Computed values

Crystal; Space group; Case; Functional; Remark; Result; experimental value
P6₃/m Si₃N₄(101̄0)/R3̄m Sb₂Te₃(0001); -; -; r²SCAN+rVV10 with HSE06 band edges; -; "valence offset (film less substrate) -1.94 eV; conduction offset (film less substrate) 3.63 eV"; -
CaPdO₃; Imma; -; DFT (r2SCAN); -; "energy above hull 86 meV/atom; cohesive energy 4.55 eV/atom; density 5.58 g/cm³"; -
HfTi₂Ni₃PdAs₄; Pm; at 600 K; DFT (r2SCAN); -; "median free path (heat carriers) 27 nm; median speed (heat carriers) 2.6 km/s; median lifetime (heat carriers) 8.3 ps"; -
InGa₅Al₂As₈; R3m; -; DFT (r2SCAN); -; lowest optical phonon at the zone centre (negative if imaginary) 30.22 cm⁻¹; -
CsCl-type HfRh; -; -; DFT (r2SCAN); -; "wavelength (dip in reflectance) 530 nm; reflectance (dip in reflectance) 25 %"; -
TaRhSn; F4̄3m; -; HSE06 + SOC; -; undoped conductivity over relaxation time (900 K) 0.0017 ×10¹⁸ per Ω m s; -
orthorhombic Ru₂Si₃; -; -; rVV10; -; "lattice constant a 11.227 Å; lattice constant b 9.068 Å; lattice constant c 5.610 Å"; a = 10.991, b = 8.905, c = 5.495 Å (diffraction, on the paper's own axes)
KNOF₂; Pnma; -; DFT (r2SCAN); -; "mean phonon frequency (K) 133 cm-1; mean phonon frequency (N) 634 cm-1; mean phonon frequency (O) 487 cm-1; mean phonon frequency (F) 191 cm-1"; -
Ba₂InAl₄Ge₃; P4̄m2; -; DFT (r2SCAN); -; "states at the Fermi level per eV per atom of its element (Ba 5d) 0.37; states at the Fermi level per eV per atom of its element (In 5s) 0.086; states at the Fermi level per eV per atom of its element (In 5p) 0.25; states at the Fermi level per eV per atom of its element (Al 3p) 0.27; states at the Fermi level per eV per atom of its element (Ge 4s) 0.068; states at the Fermi level per eV per atom of its element (Ge 4p) 0.17"; -
Pd5Zn2; C2/c; -; DFT (r2SCAN); -; "permittivity at 633 nm (ε1) -8.4; permittivity at 633 nm (ε2) 20"; -
Ag₂SnSbSe₄; I4/mmm; -; r²SCAN+rVV10; -; "electrons per atom (filled shells, Ag 4d) 9.8; band centre from the Fermi level (filled shells, Ag 4d) -3.72 eV; electrons per atom (filled shells, Sn 5s) 1.7; band centre from the Fermi level (filled shells, Sn 5s) -6.32 eV; electrons per atom (filled shells, Sn 5p) 1.9; electrons per atom (filled shells, Sb 5s) 1.9"; -
CuIn₂AsS₂; I4̄m2; p-type conduction; r²SCAN + SOC; The undoped crystal's own electrons and holes change the coefficient by 10 μV/K or more up to 10¹⁹ per cm³ at 300 K, up to 10²⁰ at 600 K and up to 10²⁰ at 900 K, and the second set's often at heavier doping and lower temperature too. Those values, of which some even have their sign reversed, hang on the overlap, and on giving electrons and holes the same relaxation time. r2SCAN can close a real gap; "Seebeck coefficient at 600 K (doping 1e+18 per cm³) -47 μV/K; Seebeck coefficient at 600 K (doping 1e+20 per cm³) 202 μV/K; Seebeck coefficient at 600 K (doping 1e+21 per cm³) 132 μV/K"; -
MnPt₇Ge₂; I4/mmm; -; DFT (r2SCAN); -; "log moment slope with log volume 0.23; hydrostatic bulk modulus 206 GPa"; -
UIrSi₃(100); I4mm; 8.2 Å film; DFT-LDA; -; work function 4.39 eV; -
Se₂S; P1; -; rev-vdW-DF2; -; volume 28.9 Å³ per atom; -
KCeZnSe₃; Cmcm; -; r²SCAN+rVV10; -; "mean Bader basin volume (K) 21.9 Å³; mean Bader basin volume (Ce) 20.8 Å³; mean Bader basin volume (Zn) 14.7 Å³; mean Bader basin volume (Se) 37.8 Å³"; -